DFT results

GFN1-xTB (tight binding) predicts that InGa2P2As (P3m1) has a lowest Γ-point phonon frequency excluding acoustic modes (imaginary reported as negative) of 45.39 1/cm.

r2SCAN meta-GGA gives rock-salt ScN (Fm-3m) (+1.5% biaxial strain in the (001) plane) a lowest Γ-point phonon frequency excluding acoustic modes (imaginary reported as negative) of 251.6 1/cm.

evGW0 gives ReAlSi (P4/nmm) a computed bandgap of 0.64 eV.

TPSS predicts that GaAlN2 (P4/nmm) has a computed bandgap of 2.06 eV.

r2SCAN+rVV10 predicts that BaHfBr6 (P63/m) has a heat of formation of -1.88 eV/atom.

DFT (PBEsol) predicts that KF (Fm-3m) (at 3 GPa) (remark: without LO-TO splitting) has a highest optical phonon frequency at Γ of 218 1/cm. In the lab, KF (Fm-3m) at ambient pressure shows a highest zone-centre phonon of 185.8 cm⁻¹.

r2SCAN+U predicts that Yb2Pb (P6_3/mmc) has a divalent-to-trivalent valence transition energy of 0.87 eV per ion and a volume reduction of the trivalent state relative to the divalent state of 12.0 %.

SCAN gives HfTi4Se10 (P-3m1) ([1-100] axis strained uniaxially by +1.5%) a computed bandgap of 0.00 eV.

r2SCAN+rVV10 gives AgPbSeF (P4/nmm) a volume of 19.9 Å³/atom.

r2SCAN meta-GGA predicts that MnGa3O6 (C2/m) has a volume of 13.0 Å³/atom.

DFT (PBE) predicts that LiI (Fm-3m) (+0.75% biaxial strain in the (001) plane) has a mh* (harmonic average over directions) of 0.801 m0.

a test of r2SCAN+rVV10's magnetic order (no splitting calculated) predicts that BaRu2O6 (P-31m) has a HSE06-calculated average altermagnetic (AM) splitting of opposite-spin bands of 0.000 eV.

GFN1-xTB (tight binding) gives InGaN2 (P-4m2) (under biaxial strain of -1% in the (110) plane) a strain-induced change in total energy of 1.096 meV/atom and an avg. in-plane stress (+ = tension) of -1.197 GPa.

r2SCAN meta-GGA predicts that delafossite CuScO2 (R-3m) has a ρ of 4.548 g/cm^3, an average nearest-neighbor distance ⟨dNN⟩ of 1.902 Å, a lattice parameter a of 3.224 Å, a c lattice constant of 17.10 Å and a mean Sc–neighbor distance (6 nearest neighbors) of 2.123 Å. In experiments on CuScO2 (R-3m), a = 3.22, c = 17.099 Å (delafossite).

DFT-LDA predicts that GaAl2AsSb2 (Cm) has a mh* (harmonic average over directions) of 0.156 m0.

r2SCAN meta-GGA gives BaNb4O6 (P4/mmm) a heat of formation of -2.67 eV/atom.

r2SCAN meta-GGA predicts that LuMnAl (P4/nmm) has a heat of formation of -0.28 eV/atom.

r2SCAN meta-GGA gives YNi2B2C (I4/mmm) (-3% biaxial strain in (001), no Poisson relaxation) a D(E) averaged from about 0.2 eV below to about 0.2 eV above EF of 0.462 states/eV per atom, an unscreened plasma energy averaged over polarisation directions of 4.905 eV, an in-plane Drude plasma frequency of 4.956 eV, a Drude ħω_p (c-axis component) of 4.801 eV, a bulk resistivity × MFP, directional mean of 9.480 10⁻¹⁶ Ω m² and a basal-plane resistivity scaling figure of merit (ρ0λ) of 9.532 10⁻¹⁶ Ω m². As measured, unstrained YNi2B2C (I4/mmm) has a plasma energy of 4.25 eV (reflectance and EELS) and a plasma energy of 4.25 eV (by reflectance and electron energy loss).

RPBE predicts that B3 AlP ([111] axis strained uniaxially by +2%) has a strain-induced change in total energy of 3.838 meV/atom and an axial stress under uniaxial loading (tensile positive) of 2.913 GPa.

perturbation theory (PBEsol) predicts that Tm2O2S (P-3m1) has a high-frequency dielectric constant used as input to AMSET of 5.2.

r2SCAN+rVV10 predicts that TlNdSe2 (R-3m) has a volume of 30.4 Å³/atom.

r2SCAN meta-GGA gives CoF3 (C2) a stabilisation energy of non-collinear magnetic order with respect to the lowest-energy collinear order of 0.0 meV per magnetic atom, a frozen-geometry noncollinear (NCL) energy gain of 0.0 meV per magnetic atom, an energy lowering from the most stable planar or collinear to a non-coplanar spin structure of 0.0 meV per magnetic atom, an energy gain ΔE of the lowest spin order identified, collinear or noncollinear, vs. the candidate's own order of 0.0 meV per magnetic atom, a net magnetic moment per magnetic atom with unconstrained spin directions of 0.80 Bohr magnetons and a μ₀M (noncollinearity allowed) of 0.17 T.

r2SCAN meta-GGA gives α-MnS (Fm-3m) a bulk modulus B of 84 GPa. Experiment gives MnS (Fm-3m) a bulk modulus of 72 GPa.

r2SCAN+rVV10 gives UAsTe (I4/mmm) (remark: the magnetic order is undecided) a max. atomic moment of 2.30 Bohr magnetons, a saturation magnetic polarisation Js of 0.00 T, a Fermi-level spin polarization magnitude of 0.0 % and an energy gain of the FM state over the most stable alternative spin configuration of -2 meV per magnetic atom. Experiment gives it an ordered moment of 1.59 μB (for U, 4.2 K, neutron powder diffraction) and a saturation moment per atom of 0.43 μB (magnetization).